DFT results

orthorhombic C$_{8}$H$_{4}$N$_{2}$ (Pmn2$_{1}$); r2SCAN+rVV10; band gap pressure coefficient: -277 meV/GPa; computed ∂E$_{g}$/∂(ln V): 3.43 eV; computed derivative of the smallest direct gap with respect to ln V: 1.35 eV; B: 12.4 GPa
orthorhombic MgCd$_{3}$Ga$_{5}$ (Fmm2); DFT-r2SCAN; cell volume per atom: 19.5 Å³ per atom
monoclinic La$_{4}$B$_{2}$N$_{5}$ (C2/m); DFT-r2SCAN; interband contribution to ε$_{2}$ at 3 eV: 4.8; interband contribution to ε$_{2}$ at 5 eV: 6.7
tetragonal Fe$_{8}$Co$_{3}$Au (P4/mmm), start: r²SCAN; G0W0@r2SCAN; G0W0 quasiparticle lifetime of electrons 2 eV above the Fermi level: 4.7 fs; electron inelastic mean free path λ at 2 eV in the G0W0 approximation: 1.1 nm; G0W0 hole lifetime at 2 eV: 8.7 fs; hot-hole inelastic mean free path λ$_{h}$ at 2 eV from one-shot GW: 1.0 nm; electron inelastic mean free path λ at 5 eV in the G0W0 approximation: 1.2 nm; G₀W₀ majority-to-minority electron IMFP ratio λ↑/λ↓ at 2 eV: 41.8
tetragonal K$_{2}$TcBrCl$_{5}$ (I4mm); r2SCAN+rVV10; Tc–Cl nearest-neighbor distance: 2.36 Å; Tc–Br nearest-neighbor distance: 2.50 Å; K–Br nearest-neighbor distance: 3.46 Å
LiMnTiO4 (C2/c); r2SCAN+U; V$_{zz}$(Li): -0.051 ×10²¹ V/m²; EFG asymmetry parameter η at the Li site: 0.25; Li quadrupolar coupling magnitude: 0.049 MHz; highest Li NQR frequency: 0.025 MHz; V$_{zz}$(Mn): 3.00 ×10²¹ V/m²; EFG asymmetry parameter η at the Mn site: 0.61
hexagonal MnNb$_{3}$Se$_{6}$ (P6$_{3}$22), (0001)-oriented surface, terminated by 3 Se over 3 Nb; DFT-r2SCAN; work function φ: 5.63 eV
CaFe2O4-type BaHo$_{2}$O$_{4}$; DFT-r2SCAN; largest ω$_{LO}$ among the polar modes: 582 cm⁻¹
PtGe on c-BN(001); DFT-r2SCAN; γ$_{int}$: 4.62 J/m^2
SrCa3TeS3 (Amm2); DFT-PBEsol; cell volume per atom: 25.6 Å³ per atom
tetragonal CoNi$_{2}$Ir (I$\bar{4}$m2); DFT-r2SCAN; shear modulus: 109 GPa; elastic modulus: 283 GPa; Poisson ratio: 0.30; volumetric mass density: 13 g cm⁻³; B: 238 GPa; universal elastic anisotropy (A$_{U}$): 0.82
cubic Er$_{4}$Pd$_{3}$Cu (Im$\bar{3}$m); DFT-r2SCAN; cell volume per atom: 20.4 Å³ per atom
triclinic C$_{15}$H$_{10}$ClNO$_{2}$ (P$\bar{1}$); r2SCAN+rVV10; Cl quadrupolar coupling magnitude: 67.4 MHz; highest Cl NQR frequency: 33.9 MHz
tetragonal BaCa$_{2}$Bi$_{2}$O$_{7}$ (I4/mmm); DFT-r2SCAN (remark: has imaginary modes; without LO-TO splitting); highest phonon wavenumber at q = 0 (without LO–TO splitting): 499 cm⁻¹
rhombohedral Ti$_{2}$GaN (R$\bar{3}$m); DFT-r2SCAN; elastic constant C$_{11}$: 326 GPa; elastic constant C$_{12}$: 78.1 GPa; elastic constant C$_{13}$: 101 GPa; elastic constant C$_{33}$: 300 GPa; elastic constant C$_{44}$: 101 GPa; elastic constant C$_{14}$: 35.0 GPa
CaIrO3 (P6322), +1.5% biaxial strain in the (0001) plane; DFT-HSE06; computed bandgap energy: 0.00 eV; vs experiment: unstrained CaIrO3 (post-perovskite, Cmcm): band gap 0.34 eV (resistivity)
tetragonal LiCuCoF$_{6}$ (P4$_{2}$nm); r2SCAN+U; Cu 3d orbital occupancy per atom: 9.1; normalized first moment of the occupied Cu 3d projected density of states about the VBM: -2.88 eV; Co 3d orbital occupancy per atom: 6.6; normalized first moment of the occupied Co 3d projected density of states about the VBM: -5.04 eV; F 2p orbital occupancy per atom: 5.7; normalized first moment of the occupied F 2p projected density of states about the VBM: -3.05 eV
tetragonal Mn$_{2}$B (I4/mcm); DFT-r2SCAN; lattice constant a: 5.022 Å; lattice parameter c: 4.070 Å; volumetric mass density: 7.811 g cm⁻³; average nearest-neighbour interatomic distance: 2.110 Å; shortest center-to-vertex distance in the B coordination polyhedron: 2.035 Å; distance from boron to the furthest atom in its first coordination sphere: 2.147 Å; vs experiment: a = 5.149, c = 4.209 Å (tetragonal), density 7.2 g/cm³ (CuAl2 type, directly measured, not X-ray, direct density measurement)
orthorhombic LaPdGa (Pnma); DFT-r2SCAN; bandwidth of hyperbolic dispersion: 0.00 eV; interband ε$_{2}$ averaged over 800–2500 nm: 49
Chevrel-phase Mo$_{3}$S$_{4}$, sheared by +1.5% between the [11$\bar{2}$0] and [0001] axes; non-SCC DFTB+LJ (tight binding) (remark: doubtful: it relaxed to a cell whose proportions differ from the given one's by over 8%); computed minimum direct band gap: 0.191 eV
monoclinic KSb$_{2}$ (C2/m); r2SCAN+rVV10 and r2SCAN; strongest infrared line wavenumber: 133 cm⁻¹; intensity of the strongest infrared line: 70.4 km/mol; summed IR intensity ΣI_IR: 212 km/mol; largest ω$_{LO}$ among the polar modes: 172 cm⁻¹
orthorhombic Fe$_{3}$CuPtNi$_{7}$ (Pmmm); DFT-r2SCAN; average DOS within approximately ±0.4 eV of the Fermi level: 0.638 states/eV per atom; spin polarization around the Fermi energy: -56.24 %; max. atomic spin moment m$_{s}$: 3.212 μB
La5Cu4AuAl15 (I4mm); DFT-r2SCAN; average atomic basin volume of lanthanum from Bader analysis: 22.8 Å3; average atomic basin volume of copper from Bader analysis: 25.7 Å3; average atomic basin volume of gold from Bader analysis: 35.0 Å3; average atomic basin volume of aluminum from Bader analysis: 16.3 Å3
Ca2ZnHfS5 (Cmc21), at 300 K; DFT-r2SCAN; frequency ω at which the normalized cumulative κ$_{L}$ of 100 nm grains reaches 50%: 57 cm⁻¹; frequency ω at which the normalized cumulative κ$_{L}$ of 100 nm grains reaches 90%: 155 cm⁻¹